We ran PET-OMAD-S (machine-learned potential) on W3Ru [Pm-3n] and found that its lowest optical phonon frequency at Γ (imaginary shown as negative) is 80.23 cm^-1, its average linear thermal expansion coefficient at 300 K is 6.554 10⁻⁶/K, its Gruneisen gamma at 300 K is 2.210, its constant-pressure heat capacity (Cp) at 300 K is 97.08 J/(mol K) and its entropy S at T = 298.15 K is 150.60 J/(mol K).
When orthorhombic magnesium molybdate (MgMoO₄) [Cmcm] is calculated with DFT-PBEsol, the lowest optical phonon frequency at Γ (imaginary shown as negative) is 109.0 cm^-1, the average ε∞ is 3.397, the average linear thermal expansion coefficient at 300 K is 11.02 10⁻⁶/K, the Gruneisen gamma at 300 K is 0.810, the constant-pressure heat capacity (Cp) at 300 K is 111.06 J/(mol K) and the entropy S at T = 298.15 K is 112.62 J/(mol K). Experiment gives MgMoO4 (C2/m) a heat capacity of 110.9 J/(mol K) (296.39 K) and a standard entropy of 118.8 J/(mol K) (298 K).
We ran PET-OMAD-S (machine-learned potential) on monoclinic InAlBAs₃ [Cm] and found that its lowest optical phonon frequency at Γ (imaginary shown as negative) is 66.68 cm^-1, its average linear thermal expansion coefficient at 300 K is 5.384 10⁻⁶/K, its Gruneisen gamma at 300 K is 0.701, its constant-pressure heat capacity (Cp) at 300 K is 130.20 J/(mol K) and its entropy S at T = 298.15 K is 171.54 J/(mol K).
We ran DFT-r2SCAN on monoclinic nickel diphosphide (NiP2) and found that its lowest optical phonon frequency at Γ (imaginary shown as negative) is 121.1 cm^-1, its average linear thermal expansion coefficient at 300 K is 3.956 10⁻⁶/K, its Gruneisen gamma at 300 K is 0.521, its constant-pressure heat capacity (Cp) at 300 K is 61.80 J/(mol K) and its entropy S at T = 298.15 K is 61.71 J/(mol K). In experiments on it, the standard entropy is 73.3 J/(mol K) (298 K). In experiments on NiP2 (cubic pyrite type, Pa-3), the heat capacity is 66.96 J/(mol K) (ceramic, 303.64 K, calorimetry with 4He cooling).
We ran DFT-r2SCAN on HfSn2GeO8 [Cmmm] and found that its lowest optical phonon frequency at Γ (imaginary shown as negative) is 99.58 cm^-1, its average linear thermal expansion coefficient at 300 K is 3.269 10⁻⁶/K, its Gruneisen gamma at 300 K is 0.807, its constant-pressure heat capacity (Cp) at 300 K is 220.9 J/(mol K) and its entropy S at T = 298.15 K is 206.5 J/(mol K).
When cotunnite (lead(II) chloride) (PbCl2) (at 8 GPa) is calculated with PET-OMAD-S (machine-learned potential), the lowest optical phonon frequency at Γ (imaginary shown as negative) is 35.29 cm^-1, the average linear thermal expansion coefficient at 300 K is 16.74 10⁻⁶/K, the Gruneisen gamma at 300 K is 2.005, the constant-pressure heat capacity (Cp) at 300 K is 73.50 J/(mol K) and the entropy S at T = 298.15 K is 116.16 J/(mol K). In the lab, PbCl2 (Pnma) at ambient pressure shows a linear thermal expansion coefficient of 31 10⁻⁶/K (293 to 393 K), a heat capacity of 77.1 J/(mol K) (298 K) and a standard entropy of 136 J/(mol K) (298.15 K).
When cubic Mg₂NiPd [Fm3̄m] is calculated with DFT-PBEsol, the lowest optical phonon frequency at Γ (imaginary shown as negative) is 130.2 cm^-1, the average linear thermal expansion coefficient at 300 K is 15.54 10⁻⁶/K, the Gruneisen gamma at 300 K is 1.793, the constant-pressure heat capacity (Cp) at 300 K is 95.32 J/(mol K) and the entropy S at T = 298.15 K is 123.80 J/(mol K).
We ran DFT-r2SCAN on InAlPAs [P-4m2] and found that its lowest optical phonon frequency at Γ (imaginary shown as negative) is 58.52 cm^-1, its average linear thermal expansion coefficient at 300 K is 4.617 10⁻⁶/K, its Gruneisen gamma at 300 K is 0.658, its constant-pressure heat capacity (Cp) at 300 K is 89.36 J/(mol K) and its entropy S at T = 298.15 K is 116.36 J/(mol K).
We ran DFT-PBEsol on orthorhombic GaInAsSb [Pmm2] and found that its lowest optical phonon frequency at Γ (imaginary shown as negative) is 46.66 cm^-1, its average linear thermal expansion coefficient at 300 K is 5.850 10⁻⁶/K, its Gruneisen gamma at 300 K is 0.666, its constant-pressure heat capacity (Cp) at 300 K is 95.64 J/(mol K) and its entropy S at T = 298.15 K is 157.32 J/(mol K).
We ran DFT-PBEsol on cubic Lu₃Al [Pm3̄m] and found that its lowest optical phonon frequency at Γ (imaginary shown as negative) is 95.43 cm^-1, its average linear thermal expansion coefficient at 300 K is 12.55 10⁻⁶/K, its Gruneisen gamma at 300 K is 1.307, its constant-pressure heat capacity (Cp) at 300 K is 100.72 J/(mol K) and its entropy S at T = 298.15 K is 175.04 J/(mol K).
When rhombohedral GaAlSe₃ [R3c] is calculated with DFT-PBEsol, the lowest optical phonon frequency at Γ (imaginary shown as negative) is 79.86 cm^-1, the average linear thermal expansion coefficient at 300 K is 11.36 10⁻⁶/K, the Gruneisen gamma at 300 K is 1.412, the constant-pressure heat capacity (Cp) at 300 K is 118.90 J/(mol K) and the entropy S at T = 298.15 K is 168.95 J/(mol K).
When tetragonal Al₄P₂AsSb [P4̄2m] is calculated with DFT-r2SCAN, the lowest optical phonon frequency at Γ (imaginary shown as negative) is 94.84 cm^-1, the average linear thermal expansion coefficient at 300 K is 3.813 10⁻⁶/K, the Gruneisen gamma at 300 K is 0.564, the constant-pressure heat capacity (Cp) at 300 K is 172.56 J/(mol K) and the entropy S at T = 298.15 K is 200.32 J/(mol K).
When monoclinic ordered Si₀.₅Sn₀.₅O₂ [P2₁/c] is calculated with DFT-r2SCAN, the lowest optical phonon frequency at Γ (imaginary shown as negative) is 146.1 cm^-1, the average linear thermal expansion coefficient at 300 K is 5.028 10⁻⁶/K, the Gruneisen gamma at 300 K is 1.261, the constant-pressure heat capacity (Cp) at 300 K is 49.62 J/(mol K) and the entropy S at T = 298.15 K is 39.21 J/(mol K).
We ran PET-OMAD-S (machine-learned potential) on Ag3Ga [P-6m2] and found that its lowest optical phonon frequency at Γ (imaginary shown as negative) is 47.16 cm^-1, its average linear thermal expansion coefficient at 300 K is 17.44 10⁻⁶/K, its linear thermal expansivity normal to the c-axis at 300 K is -3.763 10⁻⁶/K, its CTE ∥ c at 300 K is 59.86 10⁻⁶/K, its Gruneisen gamma at 300 K is 2.189 and its constant-pressure heat capacity (Cp) at 300 K is 100.80 J/(mol K).
We ran DFT-r2SCAN on rhombohedral strontium nitride fluoride (Sr₂NF) [R3̄m] and found that its lowest optical phonon frequency at Γ (imaginary shown as negative) is 109.2 cm^-1, its average linear thermal expansion coefficient at 300 K is 19.55 10⁻⁶/K, its linear thermal expansivity normal to the c-axis at 300 K is 16.02 10⁻⁶/K, its CTE ∥ c at 300 K is 26.60 10⁻⁶/K, its Gruneisen gamma at 300 K is 1.758 and its constant-pressure heat capacity (Cp) at 300 K is 94.00 J/(mol K).
When HfSSe [Pnma] is calculated with PET-OMAD-S (machine-learned potential), the lowest optical phonon frequency at Γ (imaginary shown as negative) is 60.50 cm^-1, the average linear thermal expansion coefficient at 300 K is 10.23 10⁻⁶/K, the Gruneisen gamma at 300 K is 1.301, the constant-pressure heat capacity (Cp) at 300 K is 70.80 J/(mol K) and the entropy S at T = 298.15 K is 100.80 J/(mol K).